First-principles data

monoclinic Rb3 Sc1 Te6 Th2 (C2/m) by r2SCAN+rVV10 -> states at the Fermi level 0.58 per eV per atom
trigonal Ag1 Cl6 Pb1 Rb1 (P312) by hybrid DFT (HSE06) -> computed band gap 1.7 eV
hexagonal Fe3 Ge1 Zr2 (P63/mmc) by DFT (r2SCAN) -> plasma frequency 2.69 eV, rms Fermi velocity 3.00 ×10⁵ m/s, resistivity times mean free path 22.3 ×10⁻¹⁶ Ω m², lowest plasma frequency 2.36 eV, highest plasma frequency 3.26 eV, resistivity times mean free path along best axis 16.3 ×10⁻¹⁶ Ω m²
cubic ordered Zr0.5Ti0.5Co (Fm-3m) by EAM (force field) (remark: without LO-TO splitting) -> highest zone-center phonon 254 cm-1
trigonal Al1 Mn3 V2 (P-3m1) by DFT (r2SCAN) -> largest atomic moment 3.02 μB, magnetisation 0.59 T, size of the spin polarisation at Fermi level 58 %
orthorhombic CaHAsO4·H2O (Pbcn), Cl dopant on an O site, site 8d at 0.11 0.01 0.66 by hybrid DFT (HSE06) -> transition level above valence band (+1/-1) 4.04 eV, transition level below conduction band (+1/-1) 2.24 eV
tetragonal Al1 Co1 Fe6 (P4/mmm) by r2SCAN+DMFT at 600 K with a fixed double counting, paramagnetic -> paramagnet's gap by DMFT 0.0 eV, largest instantaneous local moment along one axis by DMFT 2.46 μB, paramagnet's largest lasting local moment along one axis by DMFT 2.06 μB
ThRu2Si2 (I4/mmm) by DFT (r2SCAN) -> volume 17 Å³/atom
trigonal Bi2 Br6 Cl3 Cs3 (P-3m1) by r2SCAN+rVV10 -> quadrupole coupling size (Br) 198 MHz, highest NQR line (Br) 99.2 MHz, field gradient Vzz (Cl) 10.3 ×10²¹ V/m², field gradient's asymmetry (Cl) 0.01, quadrupole coupling size (Cl) 20.3 MHz, highest NQR line (Cl) 10.1 MHz
rhombohedral As1 Ba2 In1 Pd6 (R-3m) by DFT (r2SCAN) -> quadrupole coupling size (In) 531 MHz, highest NQR line (In) 88.5 MHz, field gradient Vzz (As) 5.30 ×10²¹ V/m², field gradient's asymmetry (As) 0.00, quadrupole coupling size (As) 39.8 MHz, highest NQR line (As) 19.9 MHz
monoclinic Ag1 As1 Cs1 Rb1 (P21/m) by r2SCAN+rVV10 -> quadrupole coupling size (Rb) 7.40 MHz, highest NQR line (Rb) 3.86 MHz, field gradient Vzz (Ag) -21.2 ×10²¹ V/m², field gradient's asymmetry (Ag) 0.10, field gradient Vzz (As) -7.19 ×10²¹ V/m², field gradient's asymmetry (As) 0.65
monoclinic N6 Nb1 Ta1 Zn4 (C2) by DFT (PBEsol) -> elastic Debye temperature 411.2 K
hexagonal Tb (elemental terbium) (P63/mmc) by DFT (r2SCAN) (remark: metallic, and in good metals electrons carry most of the heat) -> bulk over shear modulus 1.53, longitudinal sound speed 2.98 km/s, transverse sound speed 1.76 km/s, mean sound speed 1.95 km/s, Debye temperature 183 K, minimum lattice thermal conductivity 0.36 W/(m K) [experiment: Tb (hcp, P63/mmc): longitudinal speed of sound 2920 m/s, or 2.92 km/s; Tb (α′, Cmcm): Debye temperature 177 K (0 K, from elastic constants)]
cubic Al1 Os1(110) surface (Pm-3m), 10.6 Å film by HSEsol -> density of states within about 0.2 eV of the Fermi level 0.681 states/eV per atom
HfZrCoAs (P21/m) by DFT (r2SCAN) -> states at the Fermi level 0.57 per eV per atom
kesterite CZGeSe by hybrid DFT (HSE06) -> computed band gap 1.1 eV [experiment: band gap 1.38 eV (powder, diffuse reflectance)]